Computed values

| Compound | Symmetry | System | Theory | Remark | Result | experimental value |
|---|---|---|---|---|---|---|
| C₃I₂O₃Os | C2/m, No. 12 | - | r²SCAN+rVV10 | - | number of electrons in occupied 5d states per Os atom 6.7; occupied Os 5d band center relative to the valence band maximum -3.61 eV; number of electrons in occupied 2p states per C atom 2.1; occupied C 2p band center relative to the valence band maximum -6.67 eV; number of electrons in occupied 2p states per O atom 4.3; occupied O 2p band center relative to the valence band maximum -6.57 eV | - |
| Bi₂S₅Si | C2/c, No. 15 | - | r²SCAN+rVV10 | - | calculated energy band gap 1.79 eV | - |
| InGa4AlP6 | Pmm2 | - | GGA-PBEsol | - | directional harmonic mean hole mass ⟨1/m_h*⟩⁻¹ 0.247 mₑ | - |
| CSZr₂ MAX phase | P6₃/mmc, No. 194 | - | r²SCAN | - | average volume per atom 15.5 Å³/atom | volume 15.12 Å³/atom (diffraction) |
| Hf2Fe3Co | R-3m | - | r²SCAN + SOC | - | Co orbital magnetic moment (spin quantization axis along c) 0.114 μB; m_orb(Fe) for M ∥ a 0.057 μB; m_orb(Co) for M ∥ a 0.076 μB | - |
| Ir₅Tl | Cmmm, No. 65 | in the Pt₅Tl lattice | GGA-PBEsol | without LO-TO splitting | highest phonon wavenumber at q = 0 (without LO–TO splitting) 172 cm^-1 | - |
| S₅SnTb₂ | Pbam, No. 55 | positive charge carriers (holes) | HSE | - | largest ratio of power factor to scattering time at 300 K 7.5 ×10¹⁰ W/(m K² s); largest ratio of power factor to scattering time at 600 K 18 ×10¹⁰ W/(m K² s); largest ratio of power factor to scattering time at 900 K 24 ×10¹⁰ W/(m K² s) | - |
| MnCrF5 | C2/c | at 300 K | r²SCAN+U | - | 50% quantile of the κ_L-weighted phonon frequency distribution 100 cm^-1; 90% quantile of the κ_L-weighted phonon frequency distribution 421 cm^-1 | - |
| Mg2CdZnSe4 | I-42m | Zn vacancy | HSE | further charges may be stable | E(+2/0) - E_VBM 0.65 eV; E_CBM - E(+2/0) 2.06 eV; E(0/−1) - E_VBM 1.17 eV; E_CBM - E(0/−1) 1.55 eV; E(−1/−2) - E_VBM 1.21 eV; E_CBM - E(−1/−2) 1.50 eV | - |
| LiPt₂Y | Fm-3m, No. 225 | - | r²SCAN | - | volumetric mass density 11.29 g/cm^3; energy relative to competing phases 80 meV per atom; cohesion energy 5.20 eV per atom; density of states at the Fermi energy 0.27 per eV per atom | - |
| Mg₃PdRh₂ | Cmmm, No. 65 | - | r²SCAN | - | average Bader volume per Mg atom 5.2 Å3; average Bader volume per Rh atom 25.1 Å3; average Bader volume per Pd atom 24.0 Å3 | - |
| BrGa₂ITe₂ | Cm, No. 8 | in the Al₂Te₂BrI lattice | rVV10 | without LO-TO splitting | highest phonon wavenumber at q = 0 (without LO–TO splitting) 258 cm^-1 | - |